Calculated properties

LaAsO (space group P21/m)
functional: r2SCAN
elastic constant (C44): 26.3 GPa
elastic constant (C55): 29.4 GPa
elastic constant (C66): 49.9 GPa
elastic constant (C15): -17.4 GPa
elastic constant (C25): 8.7 GPa
elastic constant (C35): -33.8 GPa

Ba2Mg3Sn4 (space group C2/m, No. 12)
functional: r2SCAN
energy of formation: -0.58 eV/atom

C14H18F6N2O2 (space group P-1, No. 2)
functional: r2SCAN+rVV10
shear modulus: 6.1 GPa
Young's modulus: 16.1 GPa
Poisson ratio: 0.32
density: 1.68 g/cm³
hydrostatic bulk modulus: 13.5 GPa
universal anisotropy index: 3.2

Ti4Ir7Ge6 (space group Im-3m, No. 229)
functional: r2SCAN
elastic constant (C11): 359 GPa
elastic constant (C12): 151 GPa
elastic constant (C44): 91.1 GPa

Cu5Ag3 (space group P4/mmm, No. 123)
functional: r2SCAN
interband ε2 (3 eV): 4.5
interband ε2 (5 eV): 4.8

CaY2ZrO6 (space group R3, No. 146)
functional: r2SCAN
rms displacement along one axis at 0 K (Ca): 0.045 Å
rms displacement along one axis at 0 K (Y): 0.035 Å
rms displacement along one axis at 0 K (Zr): 0.033 Å
rms displacement along one axis at 0 K (O): 0.056 Å

hexagonal Ti(10-11) on cubic CdS(110)
functional: r2SCAN+rVV10 with HSE06 band edges
remark: this method failed a lab check: a barrier's change between two metals on one substrate
electron barrier: 0.133 eV
hole barrier: 1.98 eV
observed: Ti on CdS: Schottky barrier for electrons 0.84 eV (300 K, n-type, highest reported value)

ordered Mg0.5Zn0.5Au (space group P6_3/mmc, No. 194)
functional: r2SCAN
interband ε2 (3 eV): 7.5
interband ε2 (5 eV): 4.1

Mo2P (space group I4/mcm, No. 140)
functional: PBEsol
bulk modulus: 257 GPa

PbZn2Te3 (space group Imm2)
functional: LDA
mean electron mass: 0.43 m_e

zircon-type DyVO4
functional: HSE06
remark: 4f levels left out
theoretical least direct gap: 4.49 eV
observed: band gap 3.65 eV (powder, diffuse reflectance)

Sb(0001)/KBr(110) interface
functional: r2SCAN+rVV10
remark: this method failed a lab check: a work of adhesion's change between two substrates
work of separation: 0.200 J/m²
work of adhesion (at most twice the metal's surface energy): 0.203 J/m²
contact angle: 109 degrees